Simulation summary

According to r2SCAN+rVV10, harmonic, CuC2N3 (Cmcm) has a lowest zone-center optical phonon frequency from r2SCAN (imaginary modes shown as negative) of 14 cm-1, a max. phonon frequency at q = 0 (r2SCAN, without NAC) of 2397 cm-1, a DFT (r2SCAN) frequency of the lowest-lying period-doubling lattice mode (imaginary taken as negative) of 6 cm-1, a most negative vibrational frequency with the r2SCAN meta-GGA (0 if all frequencies are real) of 0 cm-1, a highest frequency in the r²SCAN phonon dispersion of 2397 cm-1 and a mode-averaged phonon frequency ω_avg from the r2SCAN meta-GGA of 613 cm-1. Experiment gives it a highest zone-centre phonon of 2294 cm⁻¹ (powder, Raman and infrared spectroscopy). According to r2SCAN+rVV10, Imm2 Cu2SnTe3(010) on Ia-3 Lu2O3(110) has a shortest interatomic distance across the interface of 1.95 Å and an interface dipole (ID) of 0.92 eV. According to r²SCAN, YAl11 (I41/amd) has an absorption cross section per unit volume of a small sphere in water from 400 to 700 nm of 4.6 μm²/μm³ and an absorption cross section per unit volume of a small sphere in water from 700 to 1350 nm of 1.1 μm²/μm³. According to rVV10, LiHgBr3 (C2/m) has a lowest zone-center optical phonon frequency (negative if imaginary) of 14.39 cm-1. At the r²SCAN level, Na2Zn(PO4)(OH) (P21/c) shows an rms vibrational amplitude of sodium along a single axis at T = 298 K of 0.133 Å, an rms vibrational amplitude of zinc along a single axis at T = 298 K of 0.100 Å, an rms vibrational amplitude of hydrogen along a single axis at T = 298 K of 0.156 Å, an rms vibrational amplitude of phosphorus along a single axis at T = 298 K of 0.089 Å and an rms vibrational amplitude of oxygen along a single axis at T = 298 K of 0.121 Å. According to r2SCAN+U+rVV10, Rb3Mn2Cl9 (C2/c) has an avg. Bader charge (Rb) of 0.88 e, an avg. Bader charge (Mn) of 1.59 e and an avg. Bader charge (Cl) of -0.65 e. At the r²SCAN level, Y2NiGe6 (Amm2) (remark: metallic, and in good metals electrons carry most of the heat) shows a bulk/shear modulus ratio of 1.44, a speed of sound (longitudinal) of 5.18 km s⁻¹, a shear sound velocity of 3.11 km s⁻¹, a v_m of 3.44 km s⁻¹, a Debye temperature θ_D of 383 K and a κ_L,min of 0.89 W/(m K). At the r2SCAN+rVV10 level, Na3PbIn3I8 (R-3m) shows a hull distance of 39 meV/atom, an energy of cohesion of 2.64 eV atom⁻¹, a ρ of 4.64 g/cm^3 and a formation energy with SOC of -0.875 eV atom⁻¹. According to r2SCAN+rVV10 with HSE06 band edges, a P-for-Se substitution in CsAs2Se3 (Pnma) (8d site (0.14, 0.01, 0.85)) has an ε(3+/1+) − E_v of 0.33 eV, an E_c − ε(3+/1+) of 1.75 eV, an ε(0/1-) − E_v of 0.87 eV and an E_c − ε(0/1-) of 1.21 eV. According to r²SCAN, Yb3Pd4Ge4 (Immm) has an electron occupation of the 5d subshell per ytterbium atom of 2.0, an ytterbium 5d band centre (filled states only, Fermi level at zero) of -3.66 eV, an electron occupation of the 4f subshell per ytterbium atom of 13.6, an ytterbium 4f band centre (filled states only, Fermi level at zero) of -0.58 eV, an electron occupation of the 4d subshell per palladium atom of 9.2 and a palladium 4d band centre (filled states only, Fermi level at zero) of -3.47 eV. According to r2SCAN+U, KPuVBr6 (P-31c) has a formation energy of -1.73 eV atom⁻¹. According to r²SCAN, the (10-10) surface of TiReC2 (P63/mmc) has an electron work function of 4.56 eV.